{"formula": "intermetallic Mg5Cu6Al", "sg": "#71", "xc": "r²SCAN", "imaginary part of the interband dielectric function at 3 eV": 5.6, "imaginary part of the interband dielectric function at 5 eV": 3.6}
{"formula": "cesium magnesium hydride (Cs4Mg3H10)", "sg": "#64", "case": "Al at the Mg position, site 4a at 0 0 0", "xc": "r²SCAN with HSE06 band edges", "remark": "further charges may be stable", "unpaired-electron count n_unp at a net charge of +1": 0.00, "unpaired-electron count n_unp at a net charge of 0": 1}
{"formula": "rock-salt HfN", "sg": "#225", "xc": "r²SCAN", "mean interband ε″ (800–2500 nm)": 1.5}
{"formula": "half-Heusler MgCuBi", "xc": "HSE06 + SOC", "intrinsic Seebeck coefficient at 300 K [μV K⁻¹]": -3, "intrinsic Seebeck coefficient at 600 K [μV K⁻¹]": -5, "intrinsic Seebeck coefficient at 900 K [μV K⁻¹]": -8}
{"formula": "HgF2", "sg": "Pnma", "case": "+3% uniaxial strain along [100]", "xc": "PET-OMAD-S+D3(BJ) (machine-learned potential)", "total energy per atom referenced to zero strain [meV/atom]": 2.037, "uniaxial normal stress (compression negative) [GPa]": 1.624}
{"formula": "Pr2(HPO3)3·H2O", "sg": "#14", "case": "Ca at the Pr position, site 4e at 0.09 0.21 0.46", "xc": "HSE", "remark": "further charges may be stable; 4f levels left out", "(1-/0) thermodynamic transition level above the valence band edge [eV]": 0.87, "(1-/0) thermodynamic transition level below the conduction band edge [eV]": 6.56}
{"formula": "HfZr3N", "sg": "Pm-3m", "xc": "r²SCAN", "principal component of the electric field gradient at the hafnium site [×10²¹ V/m²]": 0.00, "principal component of the electric field gradient at the zirconium site [×10²¹ V/m²]": -13.3, "zirconium electric field gradient (EFG) asymmetry parameter": 0.00, "absolute value of the nuclear quadrupole coupling constant of zirconium [MHz]": 56.8, "highest Zr NQR frequency [MHz]": 17.0, "principal component of the electric field gradient at the nitrogen site [×10²¹ V/m²]": 0.00}
{"formula": "barium tin oxide (Ba2Sn3O8)", "sg": "#12", "xc": "r²SCAN", "highest longitudinal-optic (LO) polar mode frequency [cm⁻¹]": 634}
{"formula": "intermetallic Ca7Mg", "sg": "#139", "xc": "r²SCAN", "heat of formation [eV/atom]": 0.00}
{"formula": "BeAl2O4", "sg": "Pnma", "xc": "r²SCAN", "G_iso [GPa]": 164, "Young's modulus (isotropic average) [GPa]": 399, "isotropic Poisson's ratio": 0.219, "elastic tensor component C11 [GPa]": 446, "elastic tensor component C12 [GPa]": 126, "elastic tensor component C13 [GPa]": 109, "expt.": "shear modulus = 160 GPa (single crystal, aggregate average of measured single-crystal elastic constants), Young's modulus = 446 GPa, Poisson's ratio = 0.3"}
{"formula": "RbFe(SeO4)2", "sg": "#150", "xc": "r²SCAN+U shifted to the HSE06 gap", "static index of refraction (electronic only)": 1.75, "optical dielectric constant": 3.05, "real part of the complex refractive index at 589 nm": 1.79, "Δn (long-wavelength limit)": 0.026, "birefringence at a wavelength of 589 nm": 0.033, "Abbe number V_d": 22}
{"formula": "(1 1 0)-oriented Ca2SiF8 surface", "sg": "#12", "case": "top layer F, then F and Si, from the bulk band edges", "xc": "r²SCAN", "VBM depth below vacuum [eV]": 10.37}
{"formula": "C9H9N3O2", "sg": "#2", "xc": "r²SCAN+rVV10", "elastic constant C11 [GPa]": 28.1, "elastic constant C12 [GPa]": 5.9, "elastic constant C13 [GPa]": 10.1, "elastic constant C22 [GPa]": 21.1, "elastic constant C23 [GPa]": 5.1, "elastic constant C33 [GPa]": 54.4}
{"formula": "Ta3S2", "sg": "Aem2", "case": "dilute Al solute", "xc": "r²SCAN", "remark": "it replaces Ta", "E_sol at the solubility limit [eV]": 0.50, "solute relaxation volume [Å³ per solute atom]": -4.7}
{"formula": "CsMgSbBr6", "sg": "#149", "xc": "r²SCAN", "static dielectric constant": 9.2}
{"formula": "intermetallic LaSc5In4", "sg": "#123", "xc": "r²SCAN", "net magnetic moment μ [Bohr magnetons per atom]": 0.01}
{"formula": "Pt7In", "sg": "Fm-3m", "xc": "PET-MAD-S 1.6 (machine-learned potential)", "heat of formation [eV/atom]": -0.22}
{"formula": "CdZn3Se4", "sg": "P-4m2", "case": "S substituting for Se (next to 4 Zn), 1 in 16", "xc": "r²SCAN50", "calculated largest E_g near the Fermi energy [eV]": 4.658, "calculated E_LUMO − E_HOMO [eV]": 4.658, "expt.": "CdZn3Se4 (alloy, F-43m): band gap = 2.46 eV (film, 15 K, photoluminescence)"}
{"formula": "CsSmCdSe3", "sg": "Cmcm", "xc": "HSE", "remark": "4f levels left out", "calculated smallest direct band-gap energy E_g,dir [eV]": 3.04, "expt.": "band gap = 2.45 eV (single crystal, (001) face)"}
{"formula": "ordered CdS0.2Se0.8", "sg": "#139", "xc": "SCAN", "N(E) within ~0.2 eV of E_F [states/eV per atom]": 0.174}
{"formula": "barium lanthanum platinum oxide (BaLa2PtO5)", "sg": "#127", "case": "(1 0 0) facet, top layer La, then 2 O, from the bulk band edges", "xc": "r²SCAN", "remark": "The ionisation energy lies outside the usual range, so it may be wrong", "conduction band minimum below the vacuum level [eV]": -1.26}
{"formula": "intermetallic Ti2CuAu", "sg": "#123", "xc": "r²SCAN", "bandwidth of the spin-wave dispersion [meV]": 503}
{"formula": "KRbRuS2Cl4", "sg": "#119", "xc": "r²SCAN+D3(BJ)", "directionally averaged hole effective mass (harmonic mean) [mₑ]": 0.997}
{"formula": "Co2V2O7", "sg": "C2/m", "xc": "r²SCAN+U", "net magnetic moment μ [Bohr magnetons per atom]": 0.00}